Computed values

Formula & Space group & System & Theory & Remark & Result & measured \\
\hline
orthorhombic Sn$_{3}$Mg$_{5}$Ge$_{2}$P$_{10}$ & #33 & - & a photovoltaic cell's simulation (drift-diffusion, with HSE06's gap and AMSET on r2SCAN's bands) & - & η$_{PV}$ (450 nm laser illumination) 51.2 %; fill factor (FF) under a 450 nm laser 87 %; short-circuit responsivity under a 450 nm laser 361 mA/W; open-circuit voltage under 450 nm laser illumination 1.62 V & - \\
hexagonal IrRu$_{3}$Sc$_{2}$ & #194 & - & DFT (r2SCAN) & - & volume per atom 16.2 Å³ per atom & - \\
Cu2Al2Te3S & C2 & (110) surface, ending in Te over Al, from the bulk band edges & hybrid DFT (HSE06) & - & surface IP 5.77 eV & - \\
tetragonal Au$_{2}$RhSc & #119 & - & hybrid DFT (HSE06) & - & calculated bandgap energy 0.00 eV & - \\
hexagonal Fe$_{6}$TiGe$_{6}$ & #191 & - & DFT (PBEsol) & - & plasma energy ħω_p per spin 1.5 eV; density of states at the Fermi level per spin 0.30 per eV per atom; λ$_{e}$-ph (spin-up and spin-down carriers, each) 0.53; transport electron-phonon coupling constant for each spin channel 0.54 & - \\
orthorhombic ZnIrSr$_{2}$ & #38 & - & DFT (r2SCAN) & - & mean Sr Bader volume 22.0 Å3; mean Ir Bader volume 39.6 Å3; mean Zn Bader volume 27.7 Å3 & - \\
monoclinic PtAg$_{4}$Se$_{3}$ & #12 & - & r2SCAN+rVV10 & - & net magnetic moment μ 0.00 μB per atom & - \\
monoclinic MoPb$_{2}$RbF$_{8}$ & #10 & - & r2SCAN+U & - & principal EFG component V$_{zz}$ at the Rb site -4.87 ×10²¹ V/m²; (V$_{xx}$ − V$_{yy}$)/V$_{zz}$ at the Rb site 0.28; absolute value of the nuclear quadrupole coupling constant of rubidium 15.7 MHz; maximum rubidium nuclear quadrupole resonance (NQR) frequency 7.96 MHz; principal EFG component V$_{zz}$ at the Pb site -17.8 ×10²¹ V/m²; (V$_{xx}$ − V$_{yy}$)/V$_{zz}$ at the Pb site 0.94 & - \\
K2AlF6 & - & (10-10) film, about 10 Å thick (on the ordered crystal's own axes), with Rb for the outermost K & HSE12 & - & calculated bandgap energy 0.00 eV & - \\
Sn4Hg2S3Te3 & Pm & at 1 GPa & DFT (r2SCAN) & - & electron effective mass m* 0.18 m_e & - \\
K2Mn3S4 & P2/c & (100) surface, ending in half a plane of K over 2 S, from the bulk band edges & hybrid DFT (HSE06) & - & surface electron affinity (EA) -0.30 eV & - \\
LaZnGa & Ima2 & - & r2SCAN+rVV10 & doubtful: it includes the strain energy of another functional's geometry & formation enthalpy -0.61 eV per atom & - \\
La2Ni3Zn2 & C2/m & - & DFT (r2SCAN) & - & formation enthalpy -0.29 eV per atom & - \\
Y5Ru4In & P4/mmm & - & DFT (r2SCAN) & - & imaginary part of the interband dielectric function at 3 eV 13; imaginary part of the interband dielectric function at 5 eV 8.3 & - \\
tetragonal Pb$_{4}$Sb$_{2}$O & #139 & - & MACE-MPA-0 (machine-learned potential) & - & softest optical mode frequency at q = 0 (negative if unstable) -117.8 cm-1 & - \\
β-Si3N4 & P63/m & interstitial H next to interstitial O & hybrid DFT (HSE06) & the host may rearrange around H_i–O_i(-1) & charge-state transition level (+1/-1) referenced to the VBM 1.23 eV; charge-state transition level (+1/-1) under the CBM 4.54 eV; charge-state transition level (-1/-3) referenced to the VBM 5.11 eV; charge-state transition level (-1/-3) under the CBM 0.67 eV & - \\
SiGe5O12 & P1 & - & DFT (r2SCAN) & - & orientationally averaged electronic relative permittivity ε$_{r}$,∞ 2.855; n$_{∞}$ (orientational average) 1.690 & - \\
cubic ZnCaRb$_{2}$F$_{6}$ & #225 & - & DFT (r2SCAN) & - & formation enthalpy -3.29 eV per atom & - \\
tetragonal Ir$_{2}$FeCr & #123 & - & DFT (r2SCAN) & - & distance between the nearest iron and iridium atoms 2.60 Å; distance between the nearest chromium and iridium atoms 2.68 Å & - \\
orthorhombic Pd$_{2}$Sc$_{2}$Ge$_{3}$ & #63 & (0 1 0) facet, slab thickness = 8.8 Å & hybrid DFT (HSE06) & - & calculated bandgap energy 0.00 eV & - \\
monoclinic TaHf$_{2}$Se$_{6}$ & #12 & - & r2SCAN+rVV10 & - & second-order elastic constant C$_{11}$ 44.4 GPa; second-order elastic constant C$_{12}$ 17.4 GPa; second-order elastic constant C$_{13}$ 39.7 GPa; second-order elastic constant C$_{22}$ 131 GPa; second-order elastic constant C$_{23}$ 17.9 GPa; second-order elastic constant C$_{33}$ 64.7 GPa & - \\
tetragonal Ni$_{4}$Y$_{2}$AsP$_{3}$ & #115 & - & DFT (r2SCAN) & - & unscreened Drude plasma energy 3.97 eV; lowest bare plasma energy over all polarisations 3.26 eV; first (lowest) plasmon energy 18.55 eV; fraction of incident sunlight absorbed by an opaque specimen 45 %; VLT (10 nm film) 27 %; width of the hyperbolic region 0.00 eV & - \\
Y2IrAuIn4 & Amm2 & - & DFT (r2SCAN) & - & orbital-resolved DOS at E$_{F}$ for Y 4d (eV⁻¹ per Y atom) 0.57; orbital-resolved DOS at E$_{F}$ for Ir 5d (eV⁻¹ per Ir atom) 0.34; orbital-resolved DOS at E$_{F}$ for Au 5d (eV⁻¹ per Au atom) 0.052; orbital-resolved DOS at E$_{F}$ for In 5s (eV⁻¹ per In atom) 0.024; orbital-resolved DOS at E$_{F}$ for In 5p (eV⁻¹ per In atom) 0.24 & - \\
Nb2AlC MAX phase & P63/mmc & - & vdW-DF2 & - & bulk modulus 155 GPa & bulk modulus 209 GPa (diamond-anvil cell X-ray diffraction) \\